DFT results

Within r2SCAN, Ba2YRhO6 (Fm-3m) is found to have a nearest neighbours (Rh–O) of 1.96 Å, a nearest neighbours (Y–O) of 2.21 Å and a nearest neighbours (Ba–O) of 2.95 Å. cubic Mo₆Ni₆C (Fd-3m, no. 227) was studied in r2SCAN, where its mean Bader charge (Mo) equals 0.63 e, its mean Bader charge (Ni) equals -0.38 e and its mean Bader charge (C) equals -1.56 e. the orthorhombic LaOS(110)/trigonal La₂O₂Se(0001) interface was studied in r2SCAN+rVV10, where its work of separation equals 0.85 J/m², its shortest distance across equals 2.33 Å and its interface dipole equals -0.56 eV. Within rVV10, monoclinic Bi₃SbS₃Te₃ (Pm, no. 6) is found to have a volume of 31.0 Å³/atom. cubic V₆CoAu (Pm-3, no. 200) was studied in r2SCAN, where its bulk modulus equals 176 GPa. Within r2SCAN, orthorhombic MgPdAuZn (Pmmm, no. 47) is found to have a mean Bader charge (Mg) of 1.62 e, a mean Bader charge (Pd) of -0.83 e, a mean Bader charge (Au) of -1.13 e and a mean Bader charge (Zn) of 0.35 e. monoclinic Ba₃CaLa₂Cu₆O₁₃ (Cm, no. 8) was studied in r2SCAN+U, where its formation energy equals -2.11 eV/atom. rhombohedral ZnMoO₂ (R-3m, no. 166) was studied in r2SCAN+U, where its volume equals 13.4 Å³/atom. Within PBEsol, olivine lithium magnesium orthophosphate is found to have a lattice constant a of 10.150 Å, a lattice constant b of 5.900 Å and a lattice constant c of 4.685 Å. Experiment gives it a = 10.147, b = 5.909, c = 4.692 Å (diffraction, on the paper's own axes). orthorhombic HgUO₄ (Cmmm, no. 65) was studied in HSE06, where its computed band gap equals 3.47 eV. trigonal Co₂NiSb₆ (P-31m, no. 162) was studied in r2SCAN, where its states at the Fermi level equals 0.48 per eV per atom. Within r2SCAN, KLi2BO3 (Pnma) is found to have a volume of 11.6 Å³/atom. As measured, it has a volume of 11.82 Å³/atom (diffraction). tetragonal Hf₄GeAs (P4/mcc, no. 124) was studied in r2SCAN, where its electrons per atom (filled shells, As 4s) equals 1.5, its band centre from the Fermi level (filled shells, As 4s) equals -12.51 eV, its electrons per atom (filled shells, As 4p) equals 3.6 and its band centre from the Fermi level (filled shells, As 4p) equals -4.82 eV. Within r2SCAN, hexagonal VRuAs (P-62m, no. 189) is found to have a net magnetic moment of 0.00 μB/atom. antiperovskite Mn3SnN (Pm-3m) was studied in r2SCAN, where its states at the Fermi level equals 0.32 per eV per atom. Within r2SCAN, Mg2ZnSeS2 (Cmc21) is found to have a largest longitudinal e of 0.37 C/m², a largest longitudinal d of 6.1 pC/N, a largest shear d of 9.1 pC/N, a size of hydrostatic d of 0.0 pC/N, a largest longitudinal g of 86.4 mV m/N and a largest thickness coupling k2 of 1.9 %. the rock-salt TbAs(100)/hexagonal Al₅C₃N(0001) interface was studied in r2SCAN+rVV10, where its shortest distance across equals 2.62 Å and its interface dipole equals 0.21 eV. tetragonal ScIr₂SiB (I4mm, no. 107) was studied in r2SCAN, where its mean Bader charge (Sc) equals 1.68 e, its mean Bader charge (Ir) equals -1.26 e, its mean Bader charge (Si) equals 1.10 e and its mean Bader charge (B) equals -0.25 e. rhombohedral Y₄Ti₃SnO₁₄ (R-3m, no. 166) was studied in HSE06, where its electronic permittivity equals 4.56, its refractive index equals 2.14, its birefringence equals 0.051, its reflectance below the gap equals 0.131 and its electronic polarisability equals 34.1 Å³ per formula unit. monoclinic La₆Ir₂TeSe₃ (C2/m, no. 12) was studied in r2SCAN+rVV10, where its field gradient Vzz (Te) equals 2.72 ×10²¹ V/m² and its field gradient's asymmetry (Te) equals 0.43. orthorhombic Ba₂NiRh₂ (Immm, no. 71) was studied in r2SCAN, where its plasma frequency equals 3.48 eV, its rms Fermi velocity equals 4.41 ×10⁵ m/s, its resistivity times mean free path equals 19.5 ×10⁻¹⁶ Ω m², its lowest plasma frequency equals 1.38 eV, its highest plasma frequency equals 4.96 eV and its resistivity times mean free path along best axis equals 10.3 ×10⁻¹⁶ Ω m². Ba3O2Cl (P-3m1) was studied in r2SCAN, where its computed band gap equals 0.00 eV. Within r2SCAN+U, trigonal MgInNpCl₆ (P-31c, no. 163) is found to have a field gradient Vzz (Mg) of -0.035 ×10²¹ V/m², a field gradient's asymmetry (Mg) of 0.00, a quadrupole coupling size (Mg) of 0.166 MHz, a highest NQR line (Mg) of 0.050 MHz, a field gradient Vzz (In) of -0.75 ×10²¹ V/m² and a field gradient's asymmetry (In) of 0.00. tetragonal aluminium sulphide (I4₁md, no. 109) was studied in r2SCAN+D3(BJ) (remark: doubtful: it includes the strain energy of another functional's geometry), where its formation energy equals -1.28 eV/atom. In the lab, Al2S3 (P61) shows a formation enthalpy of -172.9 kcal/mol (298 K, combustion microbomb calorimetry). the wurtzite-structured ZnO(10−10)/Fe(110) interface was studied in r2SCAN+rVV10 (remark: this method failed a lab check: a work of adhesion's change between two substrates), where its work of separation equals 2.15 J/m², its work of adhesion (at most twice the metal's surface energy) equals 2.15 J/m² and its contact angle equals 104 degrees. Within HSE06, monoclinic Li₁₅Mn₄O(PO₄)₃P₄ (P2, no. 3) is found to have a volume of 12.3 Å³/atom. Within r2SCAN, the (101) surface of Zr2Ni2InSb (I-42d) (ending in half a plane of Ni over ZrSb, from the bulk band edges) is found to have a surface ionization energy of 4.27 eV. Within TASK, triclinic BaSrC₄ (P-1, no. 2) is found to have a mean electron effective mass of 0.55 m_e. Within r2SCAN, the orthorhombic La₂Au₂Ti₃O₁₀(001) surface (Cmce, no. 64) is found to have a surface energy of 1.00 J/m2. rhombohedral Zn₃MnCr₈Se₁₆ (R3m, no. 160) was studied in r2SCAN, where its electrons per atom (filled shells, Zn 3d) equals 10, its band centre from the valence band top (filled shells, Zn 3d) equals -7.09 eV, its electrons per atom (filled shells, Mn 3d) equals 5.3, its band centre from the valence band top (filled shells, Mn 3d) equals -3.29 eV, its electrons per atom (filled shells, Cr 3d) equals 4.7 and its band centre from the valence band top (filled shells, Cr 3d) equals -2.28 eV. Within HSE06, monoclinic C₅H₃AgO₃ (P2₁/c, no. 14) is found to have a computed band gap of 3.93 eV. NaMnS2 (Pmn21) was studied in r2SCAN, where its field gradient Vzz (Na) equals 0.50 ×10²¹ V/m², its field gradient's asymmetry (Na) equals 0.17, its quadrupole coupling size (Na) equals 1.25 MHz, its highest NQR line (Na) equals 0.629 MHz, its field gradient Vzz (Mn) equals 1.23 ×10²¹ V/m² and its field gradient's asymmetry (Mn) equals 0.69.